Simulation summary

crystal	symmetry	case	method	remark	result	observed
AlB2-type YB2	-	-	LDA	-	minimum optical phonon frequency ω_min at the Γ point (imaginary modes negative) 361.9 cm^-1	-
antifluorite Na2Se	Fm-3m, no. 225	at p = 1 GPa	GW (G0W0 from PBE)	-	theoretical lowest direct bandgap 3.785 eV	-
tetragonal NaLi5Sn2	I41/amd, no. 141	-	r2SCAN	-	smallest eigenvalue of the plasma frequency tensor 5.08 eV; solar absorptance α_s (flat surface) 38 %; plasmonic FOM (−Re ε/Im ε) at 633 nm 0.90; reflectivity at 633 nm 43 %; 633 nm reflectivity contrast between light polarizations 3 points; ratio of the second-largest to the largest principal plasma energy 0.98	-
monoclinic CaFe2O2Se2	P21/c, no. 14	transition: Néel	r²SCAN linear response, mean field	-	linear-response MFA antiferromagnetic transition temperature T_N 1558 K	-
hexagonal ScTe	P63/mmc, no. 194	-	r2SCAN	-	Drude plasma frequency calculated with r2SCAN 2.30 eV; 300 K resistivity of 8-nm-wide square nanowires calculated with the r²SCAN functional 92.9 μΩ-cm; phonon-limited resistivity at 77 K from the Ziman formula (r2SCAN) 13.95 μΩ-cm; temperature coefficient of resistivity (TCR) due to electron-phonon scattering at 300 K, calculated with r2SCAN 0.36 % per K; r2SCAN Drude scattering time τ at 300 K 11.3 fs; resistivity anisotropy ρ_max/ρ_min (r2SCAN) 1.96	-
trigonal Nb4BCTe2	P-3m1, no. 164	-	PBE	-	density of electronic states g(E) within roughly 0.2 eV on either side of the Fermi level 0.491 states/eV per atom	-
orthorhombic TlCuHfS3	Cmcm, no. 63	-	r2SCAN	-	direction-averaged phonon thermal conductivity of the isotopically pure crystal at 300 K from the Boltzmann transport equation with r2SCAN 1.59 W/m-K; τ_4ph⁻¹/τ_tot⁻¹ for heat-carrying modes (r2SCAN-BTE, T = 300 K) 21 %	-
rhombohedral PtGaAl	R-3m, no. 166	-	r2SCAN	-	net spin moment 0.00 Bohr magnetons per atom	-
Na2Li3Fe5O10	P-1	-	r²SCAN+U	the magnetic order is undecided	maximum local magnetic moment 4.01 Bohr magnetons; J_s 1.34 T; energy advantage of parallel spin alignment over the best alternative arrangement -14 meV per magnetic atom	-
δ-GaSe	P63mc	-	r²SCAN+D4	-	net spin moment 0.00 Bohr magnetons per atom	-
trigonal InAl2PAs2	P3m1, no. 156	-	GW (G0W0 from PBE)	-	theoretical VBM–CBM gap 1.44 eV	-
tetragonal LiHg2GaS4	I-42m, no. 121	-	r²SCAN, averaged at 300 K	-	mean hole effective mass m_h* 0.88 m_0	-
monoclinic LuTiO3Cl	C2/m, no. 12	-	r2SCAN	-	static dielectric constant 17.4	-
cubic Ba2PdThO6	Fm-3m, no. 225	-	the Bethe-Salpeter equation (on r²SCAN's bands)	-	lowest singlet exciton binding energy from the Bethe–Salpeter equation 0.825 eV; ΔE_ST 372.4 meV	-
trigonal Mn3Se2S4	P3m1, no. 156	-	r²SCAN+rVV10	the magnetic order is undecided	maximum local magnetic moment 3.10 Bohr magnetons; J_s 0.61 T; magnitude of the spin polarization at the Fermi level 97 %; energy advantage of parallel spin alignment over the best alternative arrangement 1 meV per magnetic atom	-
orthorhombic Ba4Co3O9	Imm2, no. 44	-	r²SCAN+U	-	maximum local magnetic moment 2.55 Bohr magnetons; J_s 0.00 T; energy advantage of parallel spin alignment over the best alternative arrangement -18 meV per magnetic atom	-
cubic YSn3Sb4	Pm-3m, no. 221	-	PBEsol	-	net spin moment 0.00 Bohr magnetons per atom	-
hexagonal YTh2B6	P6/mmm, no. 191	-	r2SCAN	-	average volume per atom 13.1 A^3/atom	-
Na2MoO4	Fd-3m	-	r2SCAN	-	self-trapping energy E_ST for electrons 0.93 eV; self-trapped electron level depth 2.04 eV; depth of the small electron polaron state localised on molybdenum 2.04 eV	-
rock salt CsH	-	-	LDA+SOC	-	theoretical VBM–CBM gap 1.86 eV	band gap 4.4 eV (at zero pressure)
trigonal GaAlTeO6	P312, no. 149	-	PBE	-	density 5.69 g/cm³; formation energy ΔE_cp relative to the most competing phases 85 meV per atom; cohesive energy E_c 4.70 eV per atom	-
tetragonal Sr2ZnN2	I4/mmm, no. 139	-	PBEsol	-	effective mass of electrons 0.33 m_0	-
tetragonal CaMg2Al2N4	P4/m, no. 83	-	PBE	-	modulus of rigidity 34 GPa; Young's modulus 94 GPa	-
perovskite YMnO3	-	-	r2SCAN	-	maximum local magnetic moment 3.24 Bohr magnetons; J_s 0.00 T; energy advantage of parallel spin alignment over the best alternative arrangement -5 meV per magnetic atom	ordered moment 3.89 μB (for Mn, the amplitude of a sinusoidal modulation, at 1.7 K, by neutron diffraction, on a polycrystal); YMnO3 (hexagonal, P63cm): saturation moment per atom 0.04 μB (in a saturating field, average per Mn over oxygen-deficient strained film on Al2O3 with coexisting ferromagnetic and antiferromagnetic regions, SQUID magnetometry)